| formula | symmetry | case | expt. | functional | remark | result |
|---|---|---|---|---|---|---|
| tetragonal hafnium palladium germanide Hf₂PdGe₂ | I4/mmm | - | - | r²SCAN | - | crystallographic density Dx 10.76 g/cm3; decomposition energy (negative if stable) 534 meV per atom; cohesive energy 5.21 eV atom⁻¹; D(EF) 0.58 per eV per atom |
| tetragonal barium strontium tin oxide BaSrSnO₄ | P4/nmm | - | - | r²SCAN | - | net spin moment 0.00 μB per atom |
| L12 PdCu3 | Pm-3m | - | volume 12.56 Å³/atom (diffraction) | optB86b-vdW | - | cell volume per atom 12.5 Å³ per atom |
| LaPdBi2 | P4/nmm | - | - | r2SCAN+rVV10 | - | intraband plasma frequency maximised over crystal directions 4.31 eV; range of the plasma energy ħω_p over all directions (highest minus lowest) 1.87 eV |
| LiMnI3 | P6322 | - | - | r2SCAN+U+rVV10 | - | formation energy from the elements -1.00 eV atom⁻¹ |
| half-Heusler SnAuSc | F4̄3m | pressurized to 1.5 GPa | - | PBEsol | without LO-TO splitting | highest-frequency Γ mode without LO–TO splitting 214 cm⁻¹ |
| cubic copper indium iodide CuIn₃I₄ | I4̄3m | - | - | r2SCAN+rVV10 | - | crystallographic density Dx 5.58 g/cm3; decomposition energy (negative if stable) 103 meV per atom; cohesive energy 2.61 eV atom⁻¹ |
| tetragonal TiSi₂C₃ | I4̄m2 | biaxial ε∥ = -1%, (001) plane | - | PBEsol | without LO-TO splitting | highest-frequency Γ mode without LO–TO splitting 837 cm⁻¹ |
| LaInS2 | R-3m | - | - | r2SCAN+rVV10 | - | crystallographic density Dx 4.63 g/cm3; decomposition energy (negative if stable) 145 meV per atom; cohesive energy 4.88 eV atom⁻¹ |
| orthorhombic strontium lutetium magnesium oxide SrLu₂MgO₅ | Cmcm | - | - | r²SCAN | - | formation energy from the elements -3.42 eV atom⁻¹ |
| ScAu | Pm-3m | (110) surface | - | r²SCAN | - | surface energy γ 1.22 J/m² |
| 3R-MoSe2 | R3m | - | - | r2SCAN+rVV10 | - | sliding energy barrier 1.71 meV Å⁻²; energy barrier for interlayer sliding at the more resistant gap if two exist 1.71 meV Å⁻² |
| α-PbO2-type SnO2 | Pbcn | - | - | HSE06 | - | net spin moment 0.00 μB per atom |
| hexagonal Na-Sr-Sn compound NaSrSn | P6₃/mmc | - | - | r2SCAN+rVV10, for the best-conducting or the mean polarisation | - | lowest plasmon energy for the most conductive or the average polarisation 9.86 eV |
| cubic magnesium indium bromide MgIn₂Br₄ | Fd3̄m | - | - | PBE | - | crystallographic density Dx 3.62 g/cm3; decomposition energy (negative if stable) 50 meV per atom; cohesive energy 2.65 eV atom⁻¹ |
| orthorhombic sodium copper telluride NaCuTe | Pnma | - | - | HSE06 | - | formation energy from the elements -0.64 eV atom⁻¹ |